DFT results

According to HSE06, monoclinic Na2Rh2NpS6 [C2/m, #12] has a calculated electronic band gap of 2.04 eV. At the r2SCAN level, In4AlAs4Sb [R3m] (+0.75% shear strain between [1-100] and [11-20]) shows a calculated electronic band gap of 0.19 eV. At the r2SCAN+D3(BJ)-ATM level, orthorhombic Na2H11PO8 [Pmn21, #31] (+3% uniaxial deformation along [100]) shows a calculated electronic band gap of 5.92 eV. According to HISS, hexagonal KPtH3 [P63/mmc, #194] has a calculated electronic band gap of 0.00 eV. According to r2SCAN, monoclinic Ni2GaSnAl [Cm, #8] has a calculated electronic band gap of 0.00 eV. At the M11 level, zinc-blende beryllium selenide [F-43m, #216] shows a calculated electronic band gap of 7.66 eV. Experimentally, it has a band gap of 4.2 eV. At the DD-r2SCANH with spin-orbit coupling level, Cs2PbSi [I-42d] shows a calculated electronic band gap of 1.39 eV. At the HSE06 level, monoclinic K2ZnZrSeS3 [Cm, #8] shows a calculated electronic band gap of 1.97 eV. According to HSE06, MgCdS2 [Pna21] has a calculated electronic band gap of 3.32 eV. According to HSE06, Ca2Rh3Au [R-3m] has a calculated electronic band gap of 0.00 eV. At the r2SCAN level, cubic Ce3InN [Pm-3m, #221] shows a calculated electronic band gap of 0.00 eV. According to HSE06, the (101) surface of BaY2O2 [I4/mmm] (7.7 Å film) has a calculated electronic band gap of 0.00 eV. According to r2SCAN, monoclinic CaLa8Y2 [C2/m, #12] has a calculated electronic band gap of 0.00 eV. According to HSE06+D3, tetragonal Cd2TiS4 [I-42m, #121] has a calculated electronic band gap of 2.51 eV. According to HSE06, ilmenite-type magnesium titanium trioxide has a calculated electronic band gap of 5.31 eV. Experimentally, it has a band gap of 3.7 eV (298 K). According to HSE06, monoclinic RbHoSiSe4 [P21/m, #11] (remark: 4f levels left out) has a calculated electronic band gap of 2.77 eV. At the PBEsol level, Cs2Na2SeTe [P4mm] shows a calculated electronic band gap of 1.98 eV. At the r2SCAN level, monoclinic Cs3Sn2(SO4)2Cl3 [C2/m, #12] shows a calculated electronic band gap of 3.41 eV. At the G0W0@HSE06 level, KGaSnSe4 [I222] (on the r2SCAN+rVV10 structure) shows a calculated electronic band gap of 3.48 eV. As measured, KGaSnSe4 (β, monoclinic) has a band gap of 1.73 eV (composition K0.996Ga1.038Sn0.963Se4). At the sX-LDA level, triclinic AlIn2Se3 [P1, #1] (+2.4% uniaxial deformation along [010]) shows a calculated electronic band gap of 1.25 eV. At the HSE12 level, tetragonal Ga4Si2TeSe [I-4, #82] (at a pressure of 4 GPa) shows a calculated electronic band gap of 1.60 eV. According to r2SCANh, Li3POSe3 [Cm] has a calculated electronic band gap of 3.19 eV. According to HSE06, monoclinic Na2PbHgF8 [P2/m, #10] has a calculated electronic band gap of 4.04 eV. According to DD-RSH-CAM with spin-orbit coupling, RbCuZrS3 [Cmcm] (on the r2SCAN structure) has a calculated electronic band gap of 1.95 eV. As measured, it has a band gap of 1.44 eV (diffuse reflectance).